Simulation summary

compound, symmetry, system, method, remark, result, observed
GaN channel with an amorphous BaCaO2 dielectric, -, -, r2SCAN with hybrid band edges, a learned potential made the glass, hole injection barrier -0.268 eV, -
Ag2GeTeS2, "Imm2, No. 44", -, r2SCAN+rVV10 and r2SCAN, -, stiffness coefficient c44 20.3 GPa; stiffness coefficient c55 14.9 GPa; stiffness coefficient c66 5.3 GPa, -
Fm-3m CdO (100) with a Pmc21 ScAlN2 (010) [wurtzite (10-10)] overlayer, -, -, r2SCAN+rVV10, -, interfacial work of separation 1.76 J m⁻²; shortest interatomic distance across the interface 2.13 angstrom; interface dipole potential -0.206 eV, -
hcp Al, P63/mmc, at 300 K, r2SCAN, -, 50% thermal conductivity accumulation frequency 178 cm^-1; 90% thermal conductivity accumulation frequency 254 cm^-1, -
SnIn5, "C2/m, No. 12", -, r2SCAN, -, EFG Vzz (Sn) -7.89 ×10²¹ V/m²; (Vxx − Vyy)/Vzz at the Sn site 0.43, -
GaAg2BO4, "Pc, No. 7", -, r2SCAN, -, net magnetic moment μ 0.00 Bohr magnetons per atom, -
A15 SnZr3, "Pm-3n, No. 223", -, r2SCAN, -, volume 22.4 Å³ per atom, volume 22.31 Å³/atom (diffraction)
AcWN3, R3c, -, HSE06, -, heat of formation -1.00 eV/atom, -
Sn2Cu2Sc, "I4/mmm, No. 139", -, r2SCAN, -, optical absorption per unit volume of a small spherical particle in water between 400 and 700 nm 14 μm²/μm³; optical absorption per unit volume of a small spherical particle in water between 700 and 1350 nm 4.9 μm²/μm³, -
Rh3Te2 on top of AlN (000-1), -, -, r2SCAN, -, interfacial energy 2.12 J m⁻², -
MnGeON, "P4/nmm, No. 129", -, r2SCAN+rVV10, -, shear modulus μ 30.1 GPa; Young's modulus of elasticity 76.5 GPa; transverse contraction ratio 0.27; density 4.80 g/cc; hydrostatic bulk modulus 32.7 GPa; universal elastic anisotropy index 11, -
Cu2Nd2O5, "Pbam, No. 55", -, r2SCAN+U, -, total magnetic moment without the 4f contribution 0.00 μB per formula unit, -
Zn2MgO3(100) surface, "Imm2, No. 44", Zn2MgO3 termination above Zn2MgO3, r2SCAN, -, perpendicular relaxation of the outermost magnesium atoms away from the slab's central plane -0.10 angstrom; perpendicular relaxation of the outermost zinc atoms away from the slab's central plane -0.25 angstrom; perpendicular relaxation of the outermost oxygen atoms away from the slab's central plane -0.02 angstrom, -
Zn6MnSc2, "P-3m1, No. 164", -, r2SCAN, -, mean Bader atomic volume of scandium 12.4 Å^3; mean Bader atomic volume of manganese 16.4 Å^3; mean Bader atomic volume of zinc 17.6 Å^3, -
P-3m1 CaZn2As2 (0001) with a P42/mmc PtS (100) overlayer, -, -, r2SCAN+rVV10, -, interfacial work of separation 1.44 J m⁻²; shortest interatomic distance across the interface 2.33 angstrom; interface dipole potential 0.561 eV, -
ordered Sc0.6In0.4N, "R-3m, No. 166", -, BLYP, -, hole effective mass mh* harmonically averaged over directions 0.424 mₑ, -
PuSrKF6, "P-31c, No. 163", K 2p3/2 core level, HSE06, -, binding energy below the valence band edge 291.88 eV, -
MnP-type vanadium monosulfide, -, strained +2.25% in shear between [001] and [100], PET-OMAD-S (machine-learned potential), without LO-TO splitting, ω_max(Γ) 413 cm^-1, -
TiCrGeO6, "P42nm, No. 102", -, r2SCAN+U, -, energy offset ΔE to the next same-spin valence band 0.09 eV, -
Al2ZnCu4Ni, "P4/mmm, No. 123", -, r2SCAN, "metallic, and in good metals electrons carry most of the heat", B/G 3.22; longitudinal wave speed cL 5.36 km/s; shear wave velocity 2.51 km/s; Debye sound velocity vD 2.83 km/s; θ_Debye 367 K; lower limit of lattice thermal conductivity 1.1 W m⁻¹ K⁻¹, -
Bi2In6Ni, "P31m, No. 157", "neutral Bi interstitial, 27-atom supercell", r2SCAN, "doubtful: the cell, or its vacuum, may be too small for this result", electronic density of states near the Fermi level (within about 0.4 eV) 0.417 states/eV per atom, -
Co3Fe2, "R-3m, No. 166", -, r2SCAN, -, net magnetic moment μ 2.27 Bohr magnetons per atom, -
hexagonal Laves phase Ir2Mg, -, -, r2SCAN+rVV10, -, "a-axis plasma frequency 4.53 eV; ωp,b 4.53 eV; plasma energy along the c direction 4.16 eV; ωp (maximum over directions) 4.53 eV", -
Cu2IrHf3, "P-3m1, No. 164", -, r2SCAN, -, theoretical band gap 0.00 eV, -
Ti dissolved in Ni at 750 K, -, -, r2SCAN, -, Gibbs free energy of grain boundary segregation -0.400 eV; lowest site segregation energy ΔE_seg -0.504 eV; change in crystal volume due to one solute atom 3.92 Å^3, -
LaSrTe2, "P-3m1, No. 164", -, r2SCAN+rVV10, -, n(La 5d) per atom summed over filled states 2.2; n(La 4f) per atom summed over filled states 0.2; La 4f-band center vs. EF (occupied states) -2.04 eV; n(Te 5s) per atom summed over filled states 1.7; Te 5s-band center vs. EF (occupied states) -12.01 eV; n(Te 5p) per atom summed over filled states 4.9, -
perovskite lutetium chromite, -, -, r2SCAN+U, -, vibrational free energy F_vib at T = 50 K 68 meV/atom; vibrational free energy F_vib at T = 100 K 67 meV/atom; vibrational free energy F_vib at T = 200 K 58 meV/atom; vibrational free energy F_vib at T = 298 K 43 meV/atom; vibrational free energy F_vib at T = 600 K -40 meV/atom; vibrational free energy F_vib at T = 1000 K -205 meV/atom, -
4H-silicon carbide, "P63mc, No. 186", Si-site Mg complexed with Si-site Ti, HSE06, -, magnetic moment (q = -1) 1 μB; magnetic moment (q = -2) 0 μB, -
Zr6MnFe5, Immm, -, r2SCAN, -, stiffness coefficient c11 156 GPa; stiffness coefficient c12 68.9 GPa; stiffness coefficient c13 86.1 GPa; stiffness coefficient c22 176 GPa; stiffness coefficient c23 61.0 GPa; stiffness coefficient c33 149 GPa, -
CoSmGe, "Pnma, No. 62", -, GAM, doubtful, net magnetic moment μ 1.78 Bohr magnetons per atom, -
LiLuTe2, R-3m, -, r2SCAN, -, hole effective mass mh* harmonically averaged over directions 0.382 mₑ, -
Zn3AuCa2, "Fmmm, No. 69", -, r2SCAN, -, hyperbolic window width 0.00 eV; mean interband ε″ (800–2500 nm) 23, -